Simulation summary

r²SCAN run on GdRu₂Si₂ (I4/mmm, No. 139) finished: bulk modulus = 155 GPa
PBEsol run on Cs₂MgSnSe₄ (I-42m, No. 121), in the Cs₂MgSnTe₄ lattice finished: bulk modulus = 8 GPa
r2SCAN+rVV10 run on C₁₆H₂₀Cl₂CuN₄O₁₀ (P-1, No. 2) finished: bulk modulus = 18 GPa
r2SCAN+rVV10 run on Mg3Al2Si3O12 (Ia-3d) finished: bulk modulus = 179 GPa [experimental value: bulk modulus 173 GPa (pyrope)]
r2SCAN+rVV10 run on Ca₁₂Bi₄PN₃ (Im-3m, No. 229) finished: bulk modulus = 55 GPa
r2SCAN+U run on Al₄Mo₂O₉ (P-3c1, No. 165) finished: bulk modulus = 234 GPa
r²SCAN run on Na2Mg(SO4)2·4H2O (P21/c) finished: bulk modulus = 38 GPa [experimental value: bulk modulus 36 GPa (by x-ray diffraction under pressure, on a single crystal)]
r²SCAN run on Cu₃Ga₂ (C2/m, No. 12) finished: bulk modulus = 127 GPa
r2SCAN+rVV10 run on BaHg3ZnTe5 (P212121) finished: bulk modulus = 31 GPa
r²SCAN run on HfRh₆As₄ (P-6m2, No. 187) finished: bulk modulus = 198 GPa
r²SCAN run on La₂Ni₄GaAl (P-3m1, No. 164) finished: bulk modulus = 89 GPa
r²SCAN run on La₂Ni₂Zn₃Al (Cm, No. 8) finished: bulk modulus = 78 GPa
r²SCAN run on AgAl₂Si₂As₅ (P2₁, No. 4) finished: bulk modulus = 75 GPa
r²SCAN run on Sr₅Tl₃ (I4/mcm, No. 140) finished: bulk modulus = 23 GPa
r2SCAN+U run on Ca₃FeRhO₆ (R-3c, No. 167) finished: bulk modulus = 136 GPa
r2SCAN+rVV10 run on La₄BiPS₂ (P2/m, No. 10) finished: bulk modulus = 73 GPa
r²SCAN run on Zr2Ni3IrSi4 (P-4m2) finished: bulk modulus = 193 GPa
r²SCAN run on ZrAlSb₂ (Amm2, No. 38) finished: bulk modulus = 82 GPa
r²SCAN run on Sc₃Ir₂Ga₃ (P-62m, No. 189) finished: bulk modulus = 106 GPa
r²SCAN run on Y₂Ni₂Al (Immm, No. 71) finished: bulk modulus = 96 GPa
r²SCAN run on La₅O₂NS₄ (C2/m, No. 12) finished: bulk modulus = 82 GPa
r²SCAN run on La₅Al₉ (R-3m, No. 166) finished: bulk modulus = 65 GPa
r2SCAN+D4 run on SiSeS (P2₁/c, No. 14) finished: bulk modulus = 17 GPa